DFT results

DFT (r2SCAN) predicts that LaIr2GeSi in I4mm has a cell volume per atom of 18 Å3/atom.

r2SCAN+rVV10 gives KTl3Sb2Se6 in C2/m a cell volume per atom of 28 Å3/atom.

r2SCAN+U predicts that thallium cobaltinitrite in Fm-3 has a cell volume per atom of 14 Å3/atom.

OFR2 gives Mn3Ge in Pm-3m (spins parallel) a cell volume per atom of 12 Å3/atom.

DFT (r2SCAN) predicts that LaNi₂Ga in P6₃/mmc has a cell volume per atom of 18 Å3/atom.

r2SCAN+U predicts that a chemically disordered alloy of MgVAlO₄ in I4₁/amd has a cell volume per atom of 10 Å3/atom.

r2SCAN+U gives SrCa2CrF8 in Pmmm a cell volume per atom of 14 Å3/atom.

r2SCAN+rVV10 gives InGa4S7 in Pmn21 a cell volume per atom of 23 Å3/atom.

DFT (r2SCAN) predicts that K₃TmSb₂ in Ibam has a cell volume per atom of 42 Å3/atom.

r2SCAN+U gives Y3MoO6 in R-3 a cell volume per atom of 14 Å3/atom.

r2SCAN+rVV10 gives Ba₂HgGe in Fm-3m a cell volume per atom of 33 Å3/atom.

r2SCAN+U+rVV10 gives K₂AgCuCl₅ in Cmc2₁ a cell volume per atom of 25 Å3/atom.

TM predicts that 3C-aluminum nitride (-1% equibiaxial strain in (001)) has a cell volume per atom of 10 Å3/atom. Measurements on unstrained AlN (P63mc) find a volume of 10.43 Å³/atom (diffraction).

DFT (r2SCAN) gives PrTiGe in P4/nmm a cell volume per atom of 23 Å3/atom. Experiment gives it a volume of 22.24 Å³/atom (diffraction).

DFT (r2SCAN) gives SrCaSmBiO6 in P-1 a cell volume per atom of 15 Å3/atom.

TM predicts that Na₂AgAuSe₂ in P-6m2 has a cell volume per atom of 22 Å3/atom.